DFT results

TM gives Sr$_{4}$GeSeI$_{2}$ (P2/m, monoclinic) (keeping the Sr$_{4}$GeTeI$_{2}$ lattice) a calculated smallest direct gap of 0.200 eV.
HSE06 hybrid DFT predicts that Ca$_{2}$SrTi$_{2}$O$_{7}$ (I4/mmm, tetragonal) (keeping the Ca$_{2}$SrHf$_{2}$O$_{7}$ lattice) has a calculated smallest direct gap of 3.462 eV.
M06-SX gives Cs$_{2}$H$_{2}$FCl$_{3}$ (Fmm2, orthorhombic) (+2.4% [100] uniaxial strain, lateral dimensions fixed) a calculated smallest direct gap of 6.041 eV.
HSE06 hybrid DFT gives rhombohedral barium bismuth oxide (uniaxial strain ∥ [0001]: -2%) a calculated smallest direct gap of 2.084 eV, an energy relative to the unstrained cell of 3.074 meV/atom and a uniaxial stress, positive in tension of -2.740 GPa.
HSE06 hybrid DFT gives Ba2ZrTiN4 (I-4) (on the lattice of Ba2HfZrN4) a calculated smallest direct gap of 3.073 eV.
vdW-DF-C09 predicts that C$_{18}$H$_{14}$N$_{2}$S$_{4}$ (P2$_{1}$/c, monoclinic) (+1% equibiaxial strain in (100)) has a calculated smallest direct gap of 2.438 eV.
In experiments on ZnS (β, F-43m), the band gap is 3.54 eV (300 K). r2SCAN meta-GGA predicts that ZnS (zinc monosulfide) (P6$_{3}$/mmc, hexagonal) has a calculated smallest direct gap of 2.378 eV.
HSE06 hybrid DFT gives Rb$_{3}$RhH$_{6}$ (Fm-3m, cubic) (at p = 3 GPa) a calculated smallest direct gap of 4.862 eV.
HSE06@PBE predicts that InAl$_{3}$As$_{2}$P$_{2}$ (Pm, monoclinic) (keeping the GaAl$_{3}$As$_{2}$P$_{2}$ lattice) has a calculated smallest direct gap of 2.112 eV.
GGA-PBEsol predicts that the (010) face of CaAl$_{2}$O$_{4}$ (calcium monoaluminate) (P2$_{1}$/m, monoclinic) (5.7 Å thick film) has a calculated smallest direct gap of 3.823 eV.
r2SCANh gives CdMgSeTe (I212121) a calculated smallest direct gap of 2.291 eV.
As measured, BeO (wurtzite, P63mc) has a band gap of 10.6 eV. revTPSS predicts that BeO (P63/m) has a calculated smallest direct gap of 6.684 eV.
HSE06 hybrid DFT gives In2AlN3 (I-4m2) a calculated smallest direct gap of 1.545 eV.
HSE06 hybrid DFT predicts that Ba$_{2}$ZrS$_{2}$Te$_{2}$ (I4/mmm, tetragonal) has a calculated smallest direct gap of 0.628 eV.
HSE06+D3(BJ) gives PTeS$_{2}$ (P1, triclinic) a calculated smallest direct gap of 1.572 eV.
HSE06 hybrid DFT gives Tl2PbI4 (C2/m) a calculated smallest direct gap of 2.673 eV.
In the lab, CsBiS2 (β, CsSbS2 type, P21/c) shows a band gap of 1.43 eV. r2SCAN meta-GGA gives CsBiS$_{2}$ (R3m, rhombohedral) a calculated smallest direct gap of 1.899 eV.
HSE06 hybrid DFT gives InGa$_{3}$Al$_{2}$N$_{6}$ (C222, orthorhombic) a calculated smallest direct gap of 3.046 eV.
revTPSS gives Fr$_{4}$NaAg$_{3}$S$_{4}$ (C2/m, monoclinic) a calculated smallest direct gap of 2.035 eV.
r2SCAN meta-GGA predicts that Li$_{2}$SnF$_{6}$ (lithium hexafluorostannate) (P-31m, trigonal) (keeping the Li$_{2}$PbF$_{6}$ lattice) has a calculated smallest direct gap of 6.255 eV.
Experimentally, unstrained Ga2Se3 (β, Cc) has a band gap of 1.98 eV (300 K, electrical). r2SCAN meta-GGA gives beta-gallium sesquiselenide (Cc, monoclinic) (uniaxial strain ∥ [010]: +1%) a calculated smallest direct gap of 1.602 eV.
DFT-LDA gives Ag$_{2}$GaInO$_{4}$ (P-3m1, trigonal) a calculated smallest direct gap of 1.126 eV.
HSE06 hybrid DFT predicts that CaYPTe (R3m, rhombohedral) has a calculated smallest direct gap of 2.224 eV and a hole mass (harmonic mean over directions) of 0.264 m_e.
HSE06 hybrid DFT gives CaLuCuS$_{3}$ (Cmcm, orthorhombic) a calculated smallest direct gap of 2.517 eV.